Calculated properties

I4₁/amd ZrSiO₄ (100) covered by P-3m1 CaZn₂P₂ (0001) was studied in r2SCAN+rVV10 with HSE06 band edges, where its valence offset (film less substrate) equals 4.41 eV and its conduction offset (film less substrate) equals -0.58 eV.
ZrCuSiP (space group P4/nmm) was studied in r2SCAN, where its plasma frequency equals 3.32 eV, its rms Fermi velocity equals 6.87 ×10⁵ m/s, its resistivity times mean free path equals 31.8 ×10⁻¹⁶ Ω m², its lowest plasma frequency equals 2.21 eV, its highest plasma frequency equals 3.75 eV and its resistivity times mean free path along best axis equals 26.1 ×10⁻¹⁶ Ω m².
Within rev-vdW-DF2, Ga₂S₃ (space group P-31m) is found to have a volume of 21 Å³/atom. When Ga2S3 (Cc) is measured, the volume is 21.34 Å³/atom (294 K, diffraction).
C₆H₄CuN₅ (space group P-1) was studied in r2SCAN+rVV10, where its elastic constant (C24) equals -8.8 GPa, its elastic constant (C25) equals 1.1 GPa, its elastic constant (C26) equals -1.9 GPa, its elastic constant (C34) equals -21.0 GPa, its elastic constant (C35) equals 0.7 GPa and its elastic constant (C36) equals -0.1 GPa.